monoclinic V3Sr2O9 (space group Cc); r2SCAN; bulk modulus 90 GPa
rhombohedral LaLuO3 (lanthanum lutetium oxide) (space group R-3c); HSE06; computed least direct gap 5.65 eV; computed band gap with spin-orbit coupling 5.61 eV; computed least direct gap with spin-orbit coupling 5.61 eV [measured: LaLuO3 (Pnma): optical gap = 5.6 eV (at an unstated temperature, on a single crystal); LaLuO3 (perovskite, Pnma): optical gap = 5.6 eV]
CuGaTe2(103)/MgMoN2(10-10) heterojunction; r²SCAN+rVV10 with HSE06 band edges; valence offset (film less substrate) -0.394 eV; conduction offset (film less substrate) -0.473 eV
orthorhombic Bi2FeRhO8 (space group Cmmm); SevenNet-l3i5 (machine-learned potential); shear modulus (Hill average) 57.70 GPa; Young's modulus (Hill average) 152.9 GPa; Poisson's ratio (Hill average) 0.325; longitudinal speed of sound in a polycrystal 5.432 km/s; transverse speed of sound in a polycrystal 2.767 km/s; elastic Debye temperature 393.2 K
a-Zn0.4Sn0.23Al0.21In0.16O1.415; r²SCAN+rVV10 (remark: a learned potential made the glass); density 5.69 g/cm³
Im-3m Cs(100) on F-43m InP(110); r²SCAN+rVV10; shortest distance across 3.37 Å; interface dipole -2.18 eV
tetragonal SnYb2Ge2 (space group P4/mbm); r2SCAN; field gradient Vzz (Sn) -19.1 ×10²¹ V/m²; field gradient's asymmetry (Sn) 0.00; field gradient Vzz (Ge) -11.9 ×10²¹ V/m²; field gradient's asymmetry (Ge) 0.14; quadrupole coupling size (Ge) 56.6 MHz; highest NQR line (Ge) 9.42 MHz
orthorhombic TaTi3LaN5 (space group Pmmn); PBEsol; formation energy -1.7 eV per atom
tetragonal Cu2EuNaF8 (space group I422), T = 300 K; r2SCAN; lattice thermal conductivity 2.1 W/(m K); isotopically pure lattice thermal conductivity 2.1 W/(m K); lattice thermal conductivity in 100 nm grains 1.8 W/(m K); lattice thermal diffusivity 0.75 mm²/s; isochoric heat capacity 2.86 MJ/(m³ K); heat capacity weighted anharmonic linewidth percent of frequency 4.3
Zr2Fe7 (space group C2/m); r2SCAN; net magnetic moment 1.7 μB per atom
tetragonal Co2YSb2 (space group P4/nmm); r2SCAN; nearest neighbours (Co–Sb) 2.45 Å; nearest neighbours (Y–Co) 3.21 Å
tetragonal Pt4MgLa2Sb3 (space group P-4m2); r2SCAN; mean Bader charge (La) 1.63 e; mean Bader charge (Mg) 1.56 e; mean Bader charge (Pt) -1.36 e; mean Bader charge (Sb) 0.21 e